Formula, Space group, Case, Theory, Remark, Theoretical band gap Eg [eV], measured
Cd3Mg2SSe4, R3m, -, HSE, -, 1.97, -
rock-salt ScSe, Fm-3m, -2% biaxial strain in the (001) plane, HSE, -, 0.00, -
AsSeCl, C2/m, at 1 GPa, optB88-vdW, -, 1.00, -
epsilon-TeI4, -, "+2.4% biaxial strain in the (001) plane, other dimensions held", HSEsol, "doubtful: the step to a band edge, which was taken from another method's bands, may not hold here", 2.57, -
Y2GeSi2, Immm, -, HSE12s, -, 0.00, -
Cd6HfO8, Fm-3m, -, GW (G0W0@r2SCAN), -, 1.29, -
Cd5Se4S, Imm2, -, r2SCAN+rVV10, -, 1.07, -
Y2Rh3Ge, R-3m, -, WC, -, 0.00, -
SrMnFeP2, I-4m2, -, HSE, -, 0.13, -
MgTi0.75Ge0.25O3, R-3, random alloy, HSE, -, 5.25, -
Tl2Mn2TiS6, C2/m, -, HSE, -, 0.00, -
Ag2GaCrF8, Cmmm, -, HSE, -, 4.06, -
WAuSe4, P2/m, on the lattice of CrAuSe4, HSE03, -, 0.00, -
Co9Ge, R32, -, r²SCAN, -, 0.00, -
marcasite FeTe2, Pnnm, -, r²SCAN, -, 0.43, "band gap 0.92 eV (marcasite, polycrystal, thermal gap, from data above 600 K)"
Eu2VO4, C2/m, -, HSE, -, 0.00, -
KSn2(PO4)3, R-3c, -, HSE, -, 5.34, -
Ag5Au12Ga2, C2/m, -, r²SCAN, -, 0.00, -
CaMnSe2, R-3m, -, HSE, -, 2.81, -
K2Dy4Cu4S9, C2/m, -, HSE, 4f levels left out, 1.78, -
SrCd2MnF8, I-4, -, HSE, -, 4.31, -
C22H28N4O6, P-1, -, HSE, -, 4.49, -
defect chalcopyrite HgIn2Se4, -, on the r2SCAN+rVV10 structure, QSGW, -, 1.97, band gap 1.45 eV
Na2CdOsO6, P21/c, -, r²SCAN, -, 1.40, -
orthorhombic CsPbBr3, Pnma, -, HSE, -, 2.64, -
W2FeB2, P4/mbm, -, r²SCAN, -, 0.00, -
Rh2OS2, R3m, -, r2SCAN+rVV10, -, 0.00, -
TaRu3Al2(110) surface, P4/mmm, 6.5 Å film, HISS+SOC, -, 0.00, -
beta-KBiSe2, -, on the r2SCAN+rVV10 structure, HSE, -, 1.75, "band gap 1.09 eV (powder, diffuse reflectance)"
Ru2CuAl3, P4/mmm, -, optB88-vdW, -, 0.00, -
ZrTi2O6, C2/m, -, HSE, -, 4.61, -
VZnGa2, I-4m2, -, HSE, -, 0.00, -